Laboratory data

formula & method & cell volume V \\
\hline
NaAgN2O4 (Fdd2, Z = 8, diffraction) & experiment & 921.1 Å³, or 14.39 Å³ per atom \\
ZrGa (α, MoB type, I41/amd, 16 atoms per cell) & experiment & 307.1 Å³, or 19.20 Å³ per atom \\
TmInRh (P-62m, Z = 3, diffraction) & experiment & 183.9 Å³, or 20.44 Å³ per atom \\
Mg2Sn (cF12, Fm-3m, Z = 4) & experiment & 308.9 Å³, or 25.74 Å³ per atom \\
K2W2O7 (P21/c, 22 atoms per cell, diffraction) & experiment & 316 Å³, or 14.36 Å³ per atom \\
H10C5Br2O2 (P21/c, Z = 4, 173 K, diffraction) & experiment & 819.2 Å³, or 10.78 Å³ per atom \\
Sc2Cd3Ge3O12 (Ia-3d, 160 atoms per cell, diffraction) & experiment & 1934 Å³, or 12.08 Å³ per atom \\
CsBr (CsCl type, Pm-3m, Z = 1, powder, 301 K, X-ray diffraction) & experiment & 79.23 Å³, or 39.61 Å³ per atom \\
SrC2 (tetragonal, CaC2 type, I4/mmm, Z = 2) & experiment & 114.7 Å³, or 19.12 Å³ per atom \\
H6C2SN4 (C2/c, 104 atoms per cell, 295 K, diffraction) & experiment & 1021 Å³, or 9.82 Å³ per atom \\
FeNb3S6 (ordered 2s-NbS2 superstructure, P6322, 20 atoms per cell, X-ray powder diffraction) & experiment & 351.6 Å³, or 17.58 Å³ per atom \\
PbBi4Te7 (P-3m1, Z = 1, powder, X-ray diffraction) & experiment & 404.6 Å³, or 33.72 Å³ per atom \\
Cr3Ir (Pm-3n, Z = 2, experimental value quoted from ICSD 102780) & experiment & 102.8 Å³, or 12.85 Å³ per atom \\
ZnPr (cubic, Pm-3m, Z = 1) & experiment & 49.71 Å³, or 24.86 Å³ per atom \\
AsO2 (Pnma, Z = 8, diffraction) & experiment & 327.1 Å³, or 13.63 Å³ per atom \\
LaCo5 (CaCu5 type, P6/mmm, Z = 1) & experiment & 89.38 Å³, or 14.90 Å³ per atom \\
Nd4Ni3O10 (P21/c, 34 atoms per cell, diffraction) & experiment & 401.6 Å³, or 11.81 Å³ per atom \\
KMgH3 (Pm-3m, Z = 1, diffraction) & experiment & 65.21 Å³, or 13.04 Å³ per atom \\
Na2Sn(OH)6 (R-3, hexagonal axes, Z = 3, single crystal, single-crystal X-ray diffraction) & experiment & 435.2 Å³, or 9.67 Å³ per atom \\
In4Se3 (orthorhombic layered, Pnnm, Z = 4, X-ray diffraction) & experiment & 768.4 Å³, or 27.44 Å³ per atom \\
CuC6N5H4 (P-1, 32 atoms per cell, 293 K, diffraction) & experiment & 339.3 Å³, or 10.60 Å³ per atom \\
Ti6Sn5 (P63/mmc, Z = 2, diffraction) & experiment & 418.9 Å³, or 19.04 Å³ per atom \\
C2H4O2 (Pna21, 32 atoms per cell, 40 K, X-ray diffraction) & experiment & 297.3 Å³, or 9.29 Å³ per atom \\
Cd4GeS6 (Cc, Z = 4, 293 K, diffraction) & experiment & 1015 Å³, or 23.06 Å³ per atom \\